Li2V(AsO4)(CO3) (P21/m) / r2SCAN shifted to the HSE06 gap / long-wavelength refractive index: 1.69 / high-frequency dielectric constant: 2.85 / RI at 589 nm: 1.71 / static electronic birefringence: 0.058 / birefringence (λ = 589 nm): 0.063 / Abbe coefficient: 44
SrCaTe2 (P4/mmm) / r2SCAN shifted to the HSE06 gap with spin–orbit coupling / long-wavelength refractive index: 2.38 / high-frequency dielectric constant: 5.67 / RI at 589 nm: 2.57 / static electronic birefringence: 0.001 / birefringence (λ = 589 nm): 0.001 / direct absorption edge (α = 1 μm⁻¹): 2.97 eV
CaCuTeO5 (C2/c) / r2SCAN shifted to the HSE06 gap / long-wavelength refractive index: 1.93 / high-frequency dielectric constant: 3.72 / RI at 589 nm: 1.99 / static electronic birefringence: 0.117 / birefringence (λ = 589 nm): 0.143 / Abbe coefficient: 20
Nd2HfS5 (Pnma) / r2SCAN shifted to the HSE06 gap / long-wavelength refractive index: 2.77 / high-frequency dielectric constant: 7.68 / RI at 589 nm: 3.00 / static electronic birefringence: 0.071 / birefringence (λ = 589 nm): 0.103 / direct absorption edge (α = 1 μm⁻¹): 2.50 eV
ZnBeS2 (I-42d) / r2SCAN shifted to the HSE06 gap / long-wavelength refractive index: 2.27 / high-frequency dielectric constant: 5.15 / RI at 589 nm: 2.34 / static electronic birefringence: 0.027 / birefringence (λ = 589 nm): 0.031 / Abbe coefficient: 26
Fe2Pt2O7 (Fd-3m) / r2SCAN+U shifted to the HSE06 gap / long-wavelength refractive index: 2.66 / high-frequency dielectric constant: 7.10 / RI at 589 nm: 2.84 / direct absorption edge (α = 1 μm⁻¹): 3.14 eV / calculated energy difference ΔE (absorption onset minus band gap): 0.46 eV / direct absorption edge (α = 10 μm⁻¹): 3.41 eV
nickelous sulfate (NiSO4) (Pmn21) / r2SCAN+U shifted to the HSE06 gap / long-wavelength refractive index: 1.75 / high-frequency dielectric constant: 3.07 / RI at 589 nm: 1.77 / static electronic birefringence: 0.052 / birefringence (λ = 589 nm): 0.056 / Abbe coefficient: 56 [experimental value: NiSO4 (Cmcm): refractive index = 1.695 (powder, at 589 nm, least principal value, grain immersion in white light)]
Pr3SbO7 (Cmcm) / r2SCAN shifted to the HSE06 gap / long-wavelength refractive index: 1.98 / high-frequency dielectric constant: 3.92 / RI at 589 nm: 2.01 / static electronic birefringence: 0.021 / birefringence (λ = 589 nm): 0.023 / Abbe coefficient: 40